Q: What does LDA (VWN) give for MgSSeZn in P3m1, No. 156?
A: The computed band gap is 1.52 eV.

Task: estimate the PBEsol result for ordered Mg0.5Zn0.5Se in P3m1, No. 156 (+1% biaxial strain in the (0001) plane).
Answer: min. optical phonon freq. at Γ (imag. as negative) 48.56 cm-1, orientation-averaged phonon thermal conductivity at 300 K 10.16 W m⁻¹ K⁻¹, basal-plane (⊥ c) lattice thermal conductivity at T = 300 K 10.67 W m⁻¹ K⁻¹, lattice thermal conductivity κL along c at 300 K 9.156 W m⁻¹ K⁻¹ and mean κ_lat of the monoisotopic crystal at T = 300 K 10.72 W m⁻¹ K⁻¹

Task: estimate the r2SCAN+rVV10 result for BaN2RaZn in P4/mmm, No. 123.
Answer: heat of formation -0.57 eV atom⁻¹

Q: What does PET-OMAD-S (machine-learned potential) give for AlAsB2P2 in I-4m2, No. 119?
A: The min. optical phonon freq. at Γ (imag. as negative) is 142.6 cm-1, the orientation-averaged phonon thermal conductivity at 300 K is 108.2 W m⁻¹ K⁻¹, the basal-plane (⊥ c) lattice thermal conductivity at T = 300 K is 129.4 W m⁻¹ K⁻¹ and the mean κ_lat of the monoisotopic crystal at T = 300 K is 110.3 W m⁻¹ K⁻¹.

Task: estimate the r2SCAN result for a 2D sheet of nickel monotelluride (NiTe) in R-3m, No. 166 (2 layers).
Answer: computed band gap 0.00 eV

Task: estimate the PBE result for BrF3Rb4 in Pm-3m, No. 221.
Answer: computed band gap 4.67 eV

Q: What does r2SCAN give for Ag2ClK2 in P4/mmm, No. 123?
A: The photon-energy span of the optically clear window above the lowest-lying plasmon mode is 0.64 eV, the width of the hyperbolic energy window is 1.95 eV, the metric chroma (C*) is 15, the CIELAB L* is 83, the a* is 2 and the b* is 15.

Task: estimate the r2SCAN result for CrMnO4Zn in C222_1, No. 20.
Answer: computed band gap 1.14 eV

Task: estimate the r2SCAN result for GeSi:Ga (50% Si, N_Ga = 10^19.5 cm⁻³, T_growth = 820 °C) (remark: in holes, at the solubility limit).
Answer: log10 doping limit (cm⁻³) 20.62

Q: What does PBEsol give for AlZr3 in Pm-3m, No. 221?
A: The resistivity of a square wire of width 8 nm at 300 K is 50.4 uOhm cm.

Q: What does PBEsol give for AcN2Os in P4/mmm, No. 123?
A: The phonon-limited electrical resistivity at 300 K in the lowest-resistivity direction is 6.69 uOhm cm, the ρ_max/ρ_min over crystal directions is 5.35, the electron-phonon resistivity at 77 K in the Ziman approximation is 1.27 uOhm cm, the temperature coefficient of the phonon-limited resistivity at 300 K is 0.413 % per K, the Drude scattering time τ at 300 K is 14.3 fs and the Drude plasma frequency ωp from PBEsol is 6.10 eV.

Q: What does r2SCAN give for SbSr2 in I4/mmm, No. 139?
A: The width of the hyperbolic energy window is 0.15 eV, the metric chroma (C*) is 13, the CIELAB L* is 62, the a* is -1, the b* is -13 and the flat-surface solar absorptance is 70 %.

Task: estimate the r2SCAN+rVV10 result for sodium nitrite (NaNO2) in Imm2, No. 44.
Answer: average volume per atom 12.6 Å³/atom
When it is measured, the volume is 13.92 Å³/atom (diffraction).

Task: estimate the r2SCAN result for fcc iridium.
Answer: B0 378 GPa
Experimentally, it has a bulk modulus of 370.37 GPa (cubic, 298 K).

Q: What does r2SCAN give for Ba3O9Ti2Zr in Pmm2, No. 25 (at 2.5 GPa)?
A: The computed band gap is 2.61 eV.

Q: What does r2SCAN give for Mg2Ir3Ge in P-3m1?
A: The net spin moment is 0.00 μB per atom.